Calculated properties

| Compound | Space group | System | Theory | Remark | top zone-centre optical mode [1/cm] | expt. |
|---|---|---|---|---|---|---|
| tetragonal Sc₃AgGa₂ | P4/mmm | - | PBEsol | without LO-TO splitting | 227 | - |
| cubic ZrCoAs | F-43m | - | PBEsol | without LO-TO splitting | 258 | - |
| Cu2CdPbSe2Te2 | Fmm2 | at 2 GPa | PBEsol | without LO-TO splitting | 206 | - |
| rhombohedral GaVMo₃S₈ | R3m | - | r²SCAN | has imaginary modes; without LO-TO splitting | 482 | - |
| monoclinic CaWO₄ | P2/c | - | PET-OMAD-S (machine-learned potential) | without LO-TO splitting | 883 | CaWO4 (I41/a): highest zone-centre phonon 910 cm⁻¹ (spontaneous Raman) |
| tetragonal HfTi₂Hg₃ | P4/mmm | - | r²SCAN | without LO-TO splitting | 196 | - |
| tetragonal BaAg₂F₈ | I-4 | - | r²SCAN | without LO-TO splitting | 614 | - |
| orthorhombic C₂F₆Br₅SeTa | Cmc2₁ | - | PET-MAD-S 1.6+D3(BJ) (machine-learned potential) | without LO-TO splitting | 1205 | - |
| tetragonal AlP | P4₂/mnm | - | r²SCAN | without LO-TO splitting | 466 | - |
| monoclinic BaSrZrS₄ | P2₁/m | - | r²SCAN | without LO-TO splitting | 416 | - |
| cubic LiAgSe | F-43m | with the lattice vectors of LiAgTe | r²SCAN | without LO-TO splitting | 155 | - |
| LaRuSn3 | I4mm | - | PBEsol | without LO-TO splitting | 254 | - |
| monoclinic Pd₅Sn | C2/m | - | PET-OMat-S (machine-learned potential) | without LO-TO splitting | 201 | - |
| orthorhombic SrScO(BO₃) | Pnma | - | r²SCAN | without LO-TO splitting | 1376 | - |
| monoclinic CuScAs₂O₇ | C2 | - | r²SCAN | without LO-TO splitting | 930 | - |
| rhombohedral Ga₅PAsSb₃ | R3m | biaxially strained by +1.6% in the (10-10) plane, cell otherwise fixed | r²SCAN | without LO-TO splitting | 331 | - |
| La2NiZn | Amm2 | +1.5% biaxial strain in the (001) plane | PET-OMat-S (machine-learned potential) | without LO-TO splitting | 161 | - |
| rhombohedral Lu₂C₃N₆ | R32 | (10-10) plane strained biaxially by +0.75% | r²SCAN | without LO-TO splitting | 2084 | unstrained Lu2C3N6 (R-3c): highest zone-centre phonon 2080 cm⁻¹ (infrared) |
| rhombohedral InAlSb₂ | R3m | (0001) plane strained biaxially by -2% | r²SCAN | without LO-TO splitting | 317 | - |
| HfZr3Ti3Mg | P3m1 | - | PET-MAD-S 1.6 (machine-learned potential) | without LO-TO splitting | 270 | - |
| Mg3ZnO2S2 | C2 | - | PBEsol | without LO-TO splitting | 511 | - |
| trigonal TiRu₂CN₂ | P-3m1 | - | HSE06 | without LO-TO splitting | 605 | - |
| rhombohedral In₃GaN₃Sb | R3m | - | r²SCAN | without LO-TO splitting | 617 | - |
| monoclinic BaSrCuO₃ | C2/m | - | r²SCAN | without LO-TO splitting | 476 | - |
| orthorhombic NiCuAl | Amm2 | - | PBEsol | without LO-TO splitting | 381 | - |
| orthorhombic Cs₂InSb | Amm2 | - | PBEsol | without LO-TO splitting | 144 | - |
| rhombohedral CaC₂S₂O₆F₆ | R-3 | - | r2SCAN+rVV10 | without LO-TO splitting | 1239 | - |
| CdHg5S4Te2 | P3m1 | +3% uniaxial strain along [11-20], other dimensions held | PBEsol | without LO-TO splitting | 262 | - |
| V3MoO6 | R3 | - | PBEsol+U | without LO-TO splitting | 651 | - |
| tetragonal CuFe₂InSe₄ | I-42m | - | r2SCAN+U | without LO-TO splitting | 225 | - |
| monoclinic Mg₂Bi₃As | C2 | - | PBEsol | without LO-TO splitting | 267 | - |
| orthorhombic Mo₂TaNbC₄ | Pmm2 | - | MACE-MPA-0 (machine-learned potential) | without LO-TO splitting | 568 | - |